Calculated properties

PET-OMat-S+D3(BJ) (machine-learned potential) gives C10F8 [P21/c] (at 1 GPa) a volume per atom of 12 Å³ per atom. As measured, C10F8 (P21/c) at ambient pressure has a volume of 11.76 Å³/atom (100 K, diffraction).

r2SCAN+U+rVV10 gives K2VI4Br2 [C2/m] an energy above the hull (EAH) of 84 meV/atom, a ρ of 4.22 g/cm3 and a formation energy E_f calculated with spin–orbit coupling (SOC) of -1.072 eV/atom.

r2SCAN+rVV10 gives a F4̄3m aluminum arsenide (100)/I4mm PZT 50/50 (110) [perovskite (100)] stack a work per unit area to separate the interface into two free surfaces of 1.77 J/m², a minimum atom–atom distance between film and substrate of 1.83 Å and an interfacial dipole energy of 2.17 eV.

r2SCAN+rVV10 predicts that trigonal ZrNiS₂ [No. 156] has a ρ of 5.28 g/cm3, an energy above the lowest-energy combination of other phases of -4 meV/atom and a cohesive energy of 5.66 eV/atom.

r2SCAN+U+rVV10 gives trigonal VCuTl₂Cl₆ [No. 164] a Js of 0.099 T.

r²SCAN predicts that orthorhombic Ag₃PSe₄ [No. 31] has an average linear CTE at 100 K of 20.0 10⁻⁶/K, an average linear CTE at 200 K of 22.0 10⁻⁶/K and an average linear CTE at 300 K of 23.0 10⁻⁶/K.

GFN1-xTB (tight binding) predicts that tetragonal BAl₄As₅ [No. 82] has a compression modulus of 78 GPa.

r²SCAN gives tetragonal InNi₃Y₂Ge₄ [No. 115] a ρ of 7.362 g/cm3, an average nearest-neighbour interatomic distance of 2.535 Å, an a of 4.074 Å, a unit-cell parameter c of 10.32 Å and a ⟨d⟩ from the In site to its 8 NNs of 2.754 Å.

r2SCAN+U predicts that orthorhombic Mn₂AcSr₃O₈ [No. 38] (at 300 kelvin) (remark: metallic, and in good metals electrons carry most of the heat; the lattice part leaves out scattering by electrons, so may be too high) has an a-axis lattice thermal conductivity of 4.7 W/m·K, a b-axis lattice thermal conductivity of 4.7 W/m·K and a c-axis phonon thermal conductivity kph of 4.1 W/m·K.

r2SCAN+rVV10 with HSE06 band edges gives Fd3̄m silicon(100) covered by R3̄m NaErS₂(101̄4), fit 4 (remark: 4f levels left out) an Ev(film) - Ev(substrate) of -2.16 eV and an Ec(film) - Ec(substrate) of -0.136 eV.

r2SCAN+SOC gives Sr3SbN [P63/mmc] an intrinsic σ/τ at 600 K of 4.6e-05 ×10¹⁸ per Ω m s and an intrinsic σ/τ at 900 K of 0.0039 ×10¹⁸ per Ω m s.

r²SCAN gives tetragonal Zn₅Au₂Ru [No. 139] a Ru 4d electron count per atom (filled states) of 8.1, a mean energy of the filled ruthenium 4d states measured from the Fermi level of -2.13 eV, an Au 5d electron count per atom (filled states) of 9.8, a mean energy of the filled gold 5d states measured from the Fermi level of -5.21 eV, a Zn 3d electron count per atom (filled states) of 10 and a mean energy of the filled zinc 3d states measured from the Fermi level of -7.79 eV.

r²SCAN gives the neutral V_N defect (next to 1 Cr and 5 Nb) in tetragonal RuCrNb₂N₂ [No. 99] (24-atom simulation cell, with respect to the elemental phases) a defect formation energy of 2.1 eV.

r2SCAN+rVV10 gives a Pm3̄m potassium magnesium fluoride (110)/P6₃/m silicon nitride (101̄0) stack a work per unit area to separate the interface into two free surfaces of 1.05 J/m², a minimum atom–atom distance between film and substrate of 1.68 Å and an interfacial dipole energy of -0.930 eV.

r²SCAN gives orthorhombic Cu₄SrS₃ [No. 63] a volume per atom of 17 Å³ per atom.

r2SCAN+U gives Rb2InWF6 [Fm-3m] a distance between the nearest tungsten and fluorine atoms of 2.07 Å, a distance between the nearest indium and fluorine atoms of 2.55 Å and a distance between the nearest rubidium and fluorine atoms of 3.28 Å.

r²SCAN predicts that trigonal Mo₂TmCsO₈ [No. 164] has a distance between the nearest molybdenum and oxygen atoms of 1.72 Å, a distance between the nearest thulium and oxygen atoms of 2.20 Å and a distance between the nearest cesium and oxygen atoms of 3.26 Å.

r2SCAN with HSE06 band edges gives the Mg_Cu defect in hexagonal Ga₂AuCuO₄ [No. 187] (under the most favorable growth conditions for the defect) (remark: further charges may be stable) a formation energy E_f of the defect with charge +1 for a Fermi level at the top of the valence band of 2.07 eV and a formation energy E_f of the defect with charge 0 for a Fermi level at the top of the valence band of 3.51 eV.

r²SCAN predicts that trigonal Fe₂HfP₂ [No. 164] has a distance between the nearest iron and phosphorus atoms of 2.22 Å and a distance between the nearest hafnium and phosphorus atoms of 2.68 Å.

r²SCAN predicts that orthorhombic Ag₈Cu [No. 71] has a Cu 3d electron count per atom (filled states) of 9.8, a mean energy of the filled copper 3d states measured from the Fermi level of -2.36 eV, an Ag 4d electron count per atom (filled states) of 9.9 and a mean energy of the filled silver 4d states measured from the Fermi level of -4.82 eV.

r²SCAN gives orthorhombic ZnCuBa₂ [No. 38] an imaginary part of the interband dielectric function at 3 eV of 5.4 and an imaginary part of the interband dielectric function at 5 eV of 3.1.

G₀W₀@r2SCAN, plus r2SCAN's shift by spin-orbit coupling gives tetragonal Pb₂RbBr₅ [No. 140] (structure relaxed with r2SCAN+rVV10) a calculated Eg of 4.1 eV. When it is measured, the optical gap is 3.36 eV (tetragonal (NH4)Pb2Br5 type, powder, 300 K, diffuse reflectance UV-Vis).

HSE gives trigonal NiNaCsH₆ [No. 149] a calculated Eg of 4.7 eV.

r2SCAN with HSE06 band edges gives the V_In defect in trigonal InGeO₃ [No. 162] (remark: further charges may be stable) a ZPL position for electron capture by a center of charge 0 of 1.59 eV, a structural relaxation energy after a defect of charge 0 captures an electron of 1.03 eV, a ⟨ħω⟩ (e⁻ capture, initial q = 0) of 50 meV, a lower bound on the HR factor for electron capture at charge 0 of 20.5 and a classical barrier for electron capture by multiphonon emission at a center of charge 0 of 0.08 eV.

r2SCAN+rVV10 predicts that monoclinic AgTeSe₃ [No. 12] has a L* value of 66, a colour parameter a* of -3, a b* value of -3 and a C*ab of 5.

PET-MAD-S 1.6 (machine-learned potential) gives hexagonal TiPo [No. 194] a volume per atom of 24 Å³ per atom. In the lab, it shows a volume of 22.66 Å³/atom (diffraction).

r²SCAN gives monoclinic Au₉Pd₃Ba [No. 12] an average imaginary part of the interband relative permittivity (800–2500 nm) of 35.

r2SCAN+U predicts that rhombohedral FeCrB₂O₆ [No. 148] has a volume per atom of 9 Å³ per atom.

r2SCAN+rVV10 gives rhombohedral Y₂SiTe [No. 166] an Y 4d partial density of states at the Fermi level per eV per Y atom of 0.14, a Si 3p partial density of states at the Fermi level per eV per Si atom of 0.13, a Te 5s partial density of states at the Fermi level per eV per Te atom of 0.001 and a Te 5p partial density of states at the Fermi level per eV per Te atom of 0.058.

r²SCAN predicts that pirquitasite (AZTS) [No. 82] has an average QTAIM charge of Ag of 0.44 e, an average QTAIM charge of Zn of 0.97 e, an average QTAIM charge of Sn of 1.59 e and an average QTAIM charge of S of -0.86 e.

HSE06+BSE gives elpasolite Cs2KAlF6 [Fm-3m] a binding energy of the lowest Q = 0 exciton of 1.503 eV, a lowest bright exciton energy of 7.990 eV and a n at 589 nm including e–h interaction of 1.532.

GGA-PBEsol gives orthorhombic AgTiB [No. 63] a compression modulus of 172 GPa.